Computed values

According to GW (G₀W₀@PBE), Cd2SiMoO7 in Cm (-3% uniaxial strain along [010]) has a computed lowest direct bandgap of 4.382 eV. At the r2SCAN level, LiTlHfSe₃ in Cmcm shows a formation enthalpy of -1.26 eV/atom. At the r2SCAN level, RbSbF6 in R-3 shows a self-trapped hole (STH) binding energy of 1.59 eV and a self-trapped hole level depth of 4.19 eV. At the PBE level, rock-salt ScAs in Fm-3m shows a mass per unit volume of 4.83 g/cm3, an energy relative to the most stable decomposition products of -403 meV per atom, a cohesive energy of 4.93 eV/atom and a density of states at the Fermi energy of 0.14 per eV per atom. In experiments on ScAs (Fm-3m), the cohesive energy is 227 kcal/mol (six-coordinate structure). According to PBEsol+DMFT at 600 K with a fixed double counting, paramagnetic, Ni₉H in P-3m1 (double counting: fixed, kelvin: 600) has a paramagnetic DMFT band gap of 0.0 eV, a DMFT mass enhancement 1/Z of 2.0, a DMFT-calculated electronic heat capacity coefficient per f.u. of 157.9 mJ/(mol K²), a largest dynamically screened local magnetic moment along a single axis in the paramagnetic phase (DMFT) of 0.3 Bohr magnetons and a maximum root-mean-square z component of the instantaneous local moment in DMFT of 1.04 Bohr magnetons. According to rSCAN, cubic barium chloride in Fm-3m has a cell volume per atom of 33.1 A^3/atom. As measured, it has a volume of 32.95 Å³/atom (diffraction). According to r2SCAN, SnSb₂ in P-3m1 has a cell volume per atom of 29.0 A^3/atom. At the PET-MAD-S 1.6 (machine-learned potential) level, InBN₂ in P-4m2 shows a lowest ω_opt(Γ) (< 0 if imaginary) of 243.3 cm-1. According to r²SCAN+rVV10, ordered SnTe₀.₅Se₀.₅ in Ama2 has a formation enthalpy of -0.35 eV/atom. According to r²SCAN+rVV10, HgTeI in P2₁/c has a cell volume per atom of 35.7 A^3/atom. According to PBEsol, SrAl₂Ge₂ in P-3m1 has a cell volume per atom of 22.7 A^3/atom. According to PET-MAD-S 1.6 (machine-learned potential), ScYAl₂N₄ in R3m has a cell volume per atom of 10.6 A^3/atom. At the PBEsol, quasi-harmonic to first order level, GdTa₂BeB₅ in P6₃/mmc shows a direction-averaged linear CTE at 300 K from PBEsol of 5.5 10⁻⁶/K, an average linear thermal expansion coefficient from 300 to 1000 K calculated with PBEsol of 7.1 10⁻⁶/K and a GGA-PBEsol mean Grüneisen coefficient at 300 K of 1.41. At the PBE+D4 level, C-site P (site 1 of 5) in 15R-silicon carbide (1/20 substitution) shows a computed largest gap near E_F of 0.909 eV and a computed occupied-unoccupied gap of 0.000 eV. Experimentally, undoped SiC (15R, R3m) has a band gap of 2.99 eV (indirect). At the r2SCAN level, ordered K₀.₈₇₅Na₀.₁₂₅ScCl₂F₂ in Fmm2 shows a formation enthalpy of -3.19 eV/atom. According to PET-OMat-S (machine-learned potential), a (11-20)-oriented RuCo₃Ni₂ surface in P3m1 (d_slab = 3.8 Å) has a surface energy σ of 2.51 J m⁻². At the PBE level, antifluorite lithium sulphide in Fm-3m shows a B_0 of 41 GPa. In the lab, Li2S (Fm-3m) shows a bulk modulus of 52 GPa. According to optB86b-vdW, BaAc₂Bi₂S in P-3m1 has a formation enthalpy of -1.37 eV/atom. At the r²SCAN+rVV10 level, Hg₃Te₂Br₂ in I2₁3 (remark: without LO-TO splitting) shows an ω_max(Γ) of 181 cm-1. At the HSE06 level, LiSrI₃ in P3m1 shows a computed minimum direct energy gap of 4.51 eV. According to r²SCAN+U, graftonite-type iron(II) phosphate (remark: the magnetic order is undecided) has a maximum local magnetic moment of 3.41 Bohr magnetons, a saturation magnetic polarisation J_s of 0.31 T and a magnetic energy difference ΔE = E_other − E_FM (lowest-energy other order) of -5 meV per magnetic atom. According to r²SCAN+D4, Ti(SCN)₂Cl₂ in P-1 has a frequency of the lowest-lying optical mode of 25 cm-1, a maximum zone-center phonon frequency with LO-TO splitting of 2150 cm-1, a total width of the hyperbolic bands of 270 cm-1 and a lowest IR-active phonon frequency of 37 cm-1. At the r2SCAN level, a neutral vacancy on the O sublattice in Ra₂FeNbO₆ in R-3m shows a net magnetic moment of the vacancy supercell relative to the pristine supercell of 0.00 Bohr magnetons. According to RPBE, D022 niobium trialuminide (compare: elements) has a RPBE equilibrium volume of 16.30 A^3/atom and a RPBE enthalpy of formation ΔH_f at 0 K of -0.419 eV/atom.